Computed values

compound & symmetry & case & method & calculated band gap [eV] & measured \\
\hline
Ir2MnGa & P4/mmm & - & r2SCAN+SOC & 0.00 & - \\
CuSbSe$_{3}$ & #36 & - & HSE06 hybrid DFT & 0.00 & - \\
Cd$_{15}$PdTe$_{15}$ & #7 & - & HSE06 hybrid DFT & 1.08 & - \\
SrCa8Pd6 & R-3 & - & r2SCAN meta-GGA & 0.00 & - \\
CsFeF$_{4}$ & #129 & - & HSE06 hybrid DFT & 4.87 & - \\
La$_{3}$BiS$_{6}$ & #148 & - & r2SCAN+rVV10 & 2.59 & - \\
Rb3PbCl5 & Pnma & - & r2SCAN+rVV10 & 4.80 & - \\
LaCu$_{2}$SnSb & #129 & - & r2SCAN meta-GGA & 0.00 & - \\
tungsten(VI) oxytetrafluoride (WOF$_{4}$) & #2 & - & r2SCAN, corrected for spin-orbit coupling & 4.91 & - \\
SrLa$_{2}$SnO$_{6}$ & #148 & - & MGGAC & 4.86 & - \\
Ag$_{2}$Ta$_{2}$O$_{3}$F$_{6}$ & #19 & - & HSE06 hybrid DFT & 4.82 & - \\
Tl$_{3}$AgMo$_{2}$O$_{8}$ & #164 & - & HSE06 hybrid DFT & 4.19 & - \\
Bi$_{3}$Se$_{4}$ & #166 & - & TPSS & 0.00 & - \\
Cd$_{4}$Zn$_{2}$Se$_{5}$Te & #156 & at 1.5 GPa & r2SCAN meta-GGA & 0.35 & - \\
Pb$_{4}$Hf$_{3}$TiO$_{12}$ & #7 & - & HSE06 hybrid DFT & 3.94 & - \\
Pt & Fm-3m & (311) surface, 5.9 Å film & HSE06 hybrid DFT & 0.00 & bulk Pt (Fm-3m): band gap = 0 eV (a metal, no gap) \\
ilmenite-type CuVO3 & R-3 & - & HSE06 hybrid DFT & 1.43 & - \\
CaY$_{2}$O & #166 & - & HSE06 hybrid DFT & 0.00 & - \\
manganic fluoride (MnF$_{3}$) & #14 & - & HSE06 hybrid DFT & 2.65 & - \\
Ti3N4 & R-3m & - & mBJ & 0.32 & Ti3N4 (phase not stated): optical gap = 0.93 eV \\
TaW & #227 & (110) surface, 9.1 Å film & HSE06 hybrid DFT & 0.00 & - \\
YSc$_{4}$AlN$_{6}$ & #156 & - & evGW0@r2SCAN & 1.07 & - \\
Ra$_{4}$SrO$_{5}$ & #87 & - & HSE06 hybrid DFT & 3.30 & - \\
Li$_{2}$V$_{2}$SeS$_{3}$ & #156 & - & HSE06 hybrid DFT & 0.65 & - \\
hafnium zirconate (HfZrO$_{4}$) & #88 & +1% biaxial strain in the (001) plane, other dimensions held & DFT-LDA & 4.03 & - \\
Nb$_{2}$Fe$_{3}$Mo & #166 & - & OFR2 & 0.00 & - \\
GeSb$_{4}$Se$_{7}$ & #164 & - & HSE06 hybrid DFT & 0.37 & - \\
Ca5Cr3O13 & P1 & - & HSE06 hybrid DFT & 1.26 & - \\
chalcopyrite AgAlSe2 & I-42d & - & r2SCAN meta-GGA & 1.78 & band gap = 2.55 eV (chalcopyrite) \\
tungstia (WO$_{3}$) & #221 & - & DFT (PBEsol) & 0.58 & WO3 (monoclinic): band gap = 2.6 eV (approximate value) \\
Ti6CoRh5 & Cmmm & - & r2SCAN meta-GGA & 0.00 & - \\
RbLi3Ga4H4 & Pm & - & r2SCAN meta-GGA & 0.37 & - \\